{"compound": "CoRuZrGe", "space_group": "No. 215", "method": "TM", "calculated band gap [eV]": 0.00}
{"compound": "V₂Ni₃Se₈", "space_group": "No. 55", "method": "DFT (r2SCAN)", "calculated band gap [eV]": 0.37}
{"compound": "In₅As₄Sb", "space_group": "No. 119", "system": "+1.6% [001] uniaxial strain", "method": "HISS+SOC", "calculated band gap [eV]": 0.34}
{"compound": "Tm₅Si₃C", "space_group": "No. 193", "method": "DFT (r2SCAN)", "remark": "4f levels left out", "calculated band gap [eV]": 0.00}
{"compound": "MoZn₃O₆", "space_group": "No. 113", "method": "r2SCAN+rVV10", "calculated band gap [eV]": 2.05}
{"compound": "Al₃RuNi", "space_group": "No. 65", "system": "1/1 superlattice", "method": "DFT-PBEsol", "calculated band gap [eV]": 0.00}
{"compound": "HfZrB4", "space_group": "P6/mmm", "system": "-3% biaxial strain in the (10-10) plane, other dimensions held", "method": "HISS", "calculated band gap [eV]": 0.00}
{"compound": "C₁₁H₁₆Ag₄I₄N₄", "space_group": "No. 13", "method": "hybrid DFT (HSE06)", "calculated band gap [eV]": 3.56}
{"compound": "IrSiGe", "space_group": "No. 31", "method": "OFR2", "calculated band gap [eV]": 0.00}
{"compound": "GaCo₂Ta₂Sb", "space_group": "No. 122", "method": "hybrid DFT (HSE06)", "calculated band gap [eV]": 1.43}
{"compound": "HgSb4S8", "space_group": "C2/c", "method": "PBE0", "calculated band gap [eV]": 2.91, "experimental value": "band gap 1.68 eV (powder, diffuse reflectance absorption edge)"}
{"compound": "Ir₄Zr₃", "space_group": "No. 148", "method": "DFT (r2SCAN)", "calculated band gap [eV]": 0.00}
{"compound": "Ba2HfZrO6", "space_group": "P4/mmm", "system": "-2.4% biaxial strain in the (001) plane, other dimensions held", "method": "DD-RSH-CAM", "calculated band gap [eV]": 6.00}
{"compound": "MnAsS₄", "space_group": "No. 12", "system": "2D slab, 2 monolayers", "method": "PBEsol+DMFT", "calculated band gap [eV]": 0.00}
{"compound": "Y4O4IBr3", "space_group": "I4mm", "system": "on the lattice of Np4O4IBr3", "method": "rev-vdW-DF2", "calculated band gap [eV]": 3.85}
{"compound": "TiHg₁₁Mg₄Se₁₆", "space_group": "No. 121", "method": "hybrid DFT (HSE06)", "calculated band gap [eV]": 0.00}
{"compound": "FeTiO₃", "space_group": "No. 167", "system": "disordered solid solution", "method": "hybrid DFT (HSE06)", "calculated band gap [eV]": 1.49}
{"compound": "AuAg₂", "space_group": "No. 139", "system": "+3% biaxial (001) strain at constant perpendicular cell length", "method": "SCAN", "calculated band gap [eV]": 0.00}
{"compound": "GaAgSiSe₄", "space_group": "No. 82", "method": "hybrid DFT (HSE06)", "calculated band gap [eV]": 2.60, "experimental value": "GaAgSiSe4 (orthorhombic): band gap 2.42 eV (100 K)"}
{"compound": "Zn₂CdS₃", "space_group": "No. 160", "method": "DFT-PBEsol", "calculated band gap [eV]": 1.45}
{"compound": "CsRbZn2Sb2", "space_group": "P-3m1", "method": "CAM-B3LYP", "calculated band gap [eV]": 3.50}
{"compound": "K₂Rb₂OBr₂", "space_group": "No. 139", "method": "HISS", "calculated band gap [eV]": 2.74}
{"compound": "HgGeTeO₆", "space_group": "No. 149", "method": "hybrid DFT (HSE06)", "calculated band gap [eV]": 2.35}
{"compound": "SnCuTe₂", "space_group": "No. 10", "method": "hybrid DFT (HSE06)", "calculated band gap [eV]": 0.00}